crystal, symmetry, system, functional, remark, result, observed
Ag2CuAlO4, P2/m, -, r²SCAN+U, -, E_above_hull 9 meV per atom; theoretical density 6.77 g/cm^3, -
WMnRu2, Fm-3m, -, r2SCAN, -, μ_0M_s 0.97 T; Fermi-level spin polarization -1 %, -
aluminum selenide, Cc, Al_{i} defect, r²SCAN with HSE06 band edges, further charges may be stable, "ZPL energy for hole capture by the +2 charge state 1.70 eV; dFC (hole capture, initial charge state +2) 0.82 eV; mean phonon energy of the q → q + 1 hole-capture transition with q = +2 26 meV; lower bound on the electron–phonon coupling strength (Huang–Rhys S) for hole capture at defect charge +2 31.3; classical NMP hole-capture barrier (initial charge state +2) 0.24 eV; photoluminescence peak energy for radiative recombination of a valence-band hole with the defect in charge state +2 0.88 eV", -
BaPdWO6, P312, -, r2SCAN, -, energy offset between the first and second valence bands 0.38 eV, -
iridium diselenide, P21/c, ISPIN = 1, r²SCAN+rVV10, -, V/N 21.1 Å3/atom, IrSe2 (Pnma): volume = 19.35 Å³/atom (diffraction)
Y4TaN5, I4, -, r2SCAN, -, bulk elastic modulus 167 GPa, -
Y2AlSi2, P4/mbm, -, r2SCAN, -, plasma energy 3.40 eV; square root of the mean-square Fermi velocity 5.48 ×10⁵ m/s; product of resistivity and mean free path 24.3 ×10⁻¹⁶ Ω m²; minimum unscreened plasma frequency 3.23 eV; maximum plasma frequency 3.70 eV; ρλ along the most favorable axis 19.8 ×10⁻¹⁶ Ω m², -
TiAl35As18P18, Pm, -, r²SCANh, -, theoretical density 3.09 g/cm^3; formation energy with respect to competing phases 33 meV per atom, -
HgCd2Te3, Cmc21, calculated at 300 K, r²SCAN+rVV10, -, κL along a in a single 100 nm grain 0.55 W m⁻¹ K⁻¹; phonon thermal conductivity in the b direction inside one 100 nm grain 0.56 W m⁻¹ K⁻¹; grain-interior phonon thermal conductivity parallel to c at 100 nm grain size 0.65 W m⁻¹ K⁻¹, -
sodium bromate, P213, free carriers (electrons), HSE06+SOC, -, Seebeck coefficient S at T = 300 K and doping concentration 1e+18 cm⁻³ -758 μV/K; Seebeck coefficient S at T = 300 K and doping concentration 1e+19 cm⁻³ -560 μV/K; Seebeck coefficient S at T = 300 K and doping concentration 1e+20 cm⁻³ -361 μV/K; Seebeck coefficient S at T = 300 K and doping concentration 1e+21 cm⁻³ -163 μV/K, -
TaWSi4, P4/mmm, (211) facet, r2SCAN, -, electron work function 4.56 eV, -
silver indium sulfide, R-3m, -, HSE06+SOC, -, undoped conductivity σ divided by scattering time τ at 600 K 0.0041 ×10¹⁸ per Ω m s; undoped conductivity σ divided by scattering time τ at 900 K 0.13 ×10¹⁸ per Ω m s, -
Ti3Ir2NiAl3, P-62m, under biaxial strain of +1.5% in the (0001) plane, r²SCAN+rVV10, -, V/N 14.9 Å3/atom, -
RbGaH2, Pnma, -, r2SCAN, -, elastic constant C44 13.4 GPa; elastic constant C55 13.5 GPa; elastic constant C66 11.5 GPa, -
Ti2Ge3, Cmce, -, r2SCAN, -, per-atom electron population of the occupied Ti(3d) states 3.0; occupied Ti 3d band centre relative to EF -1.70 eV; per-atom electron population of the occupied Ge(4s) states 1.5; occupied Ge 4s band centre relative to EF -8.46 eV; per-atom electron population of the occupied Ge(4p) states 2.7; occupied Ge 4p band centre relative to EF -3.11 eV, -
Sr3VO6, Cmc21, "(010) facet, outermost layer 2 O, subsurface O, V and 3 Sr and, on the other side, outermost layer 2 O, subsurface O, V and 2 Sr", r2SCAN, -, average surface energy 0.83 J m-2; offset of the empty surface band minimum below the bulk CBM 0.25 eV; average tensile surface stress (τ11 + τ22)/2 -0.5 N/m, -
Sr2MgAg3Sb4, P-4m2, -, r²SCAN+rVV10, -, calculated fundamental gap including spin–orbit effects 0.00 eV, -
wurtzite LaN, P63mc, -, r2SCAN, -, electron Fröhlich parameter αe 0.914; polaronic binding energy of a conduction electron 60 meV; effective mass of the electron polaron 0.52 m_0; hole Fröhlich coupling constant 1.75; hole polaron stabilization energy 116 meV; hole effective mass including the polaron correction 2.2 m_0, -
Ti4Al2CN, P-3m1, "(0001) facet, outermost layer Al, subsurface Ti and N and, on the other side, outermost layer Ti, subsurface C", r2SCAN, -, average surface energy 2.28 J m-2; average tensile surface stress (τ11 + τ22)/2 2.5 N/m, -
TaW3N4, C2, -, r2SCAN, -, theoretical density 15.85 g/cm^3; nearest-neighbor distance averaged over all atoms 2.157 Å; a-axis lattice constant 4.074 Å; lattice constant b 9.967 Å; c lattice constant 4.070 Å; β (conventional cell) 90.16 °, -
RbScHgBr6, P312, -, PET-OMAD-S (machine-learned potential), -, formation energy -1.44 eV atom⁻¹, -
FeRhSb6, C2/m, -, r2SCAN, -, formation energy -0.20 eV atom⁻¹, -
Rb4KNp3O12, I4/mmm, -, r²SCAN+U, -, largest magnetic moment from the spin density integrated over an atomic sphere 0.89 μB; average spin splitting in the highest 1 eV of occupied states 0.024 eV; avg. spin splitting (CBM to CBM + 1 eV) 0.018 eV; min E(other magnetic orders) − min E(altermagnetic orders) 0.0 meV per magnetic atom, -
ditantalum nitride, Pnnm, -, r2SCAN, -, theoretical density 15.70 g/cm^3; formation energy with respect to competing phases 31 meV per atom; cohesive energy (E_coh) 7.90 eV atom⁻¹; DOS at the Fermi level 0.39 per eV per atom, "Ta2N (P63/mmc): density = 15.6 g/cm³ (300 K, bulk material), cohesive energy = 7.98 eV per atom (atomization enthalpy at 298 K, thermochemical cycle)"